[r2SCAN+U] CuF₈NaNi₂ (#65): me* = 2.10 m0
[DFT (r2SCAN)] CoK₃O₈Tl₃ (#166): volume per atom = 15.6 Å3/atom
[DFT (PBEsol)] Y2C electride (R-3m), (11-20) surface, 7.1 Å film: work function φ = 2.79 eV; vs experiment: Y2C (R-3m): work function = 2.9 eV (polycrystal, photoelectron spectroscopy)
[DFT (r2SCAN)] O₆ScY₃ (#148): pressure coefficient of the highest-frequency mode = 5.2 cm-1/GPa, Grueneisen coefficient of the highest-lying vibrational mode = 1.26, minimum mode Grüneisen parameter γ_min (ω ≥ 50 cm-1) = -0.5, incompressibility = 156 GPa